r²SCAN+rVV10 gives RbCeTeCl2 [Cmcm] a Ce-projected spin moment magnitude from a calculation with spin-orbit coupling of 0.99 μ_B.
In experiments on AgAsSe2 (R-3m), the volume is 22.54 Å³/atom (diffraction). optB88-vdW predicts that AgAsSe2 [R-3m] has an atomic volume of 21.9 Å³ per atom.
r²SCAN + spin-orbit coupling predicts that Mn2CoGa [Imm2] has an orbital moment of Co for a-axis magnetisation of 0.056 μ_B and a Co orbital moment for magnetization along the b axis of 0.050 μ_B.
r²SCAN gives Cu3Au2 [Immm] a density of states at the Fermi level of 0.27 per eV per atom.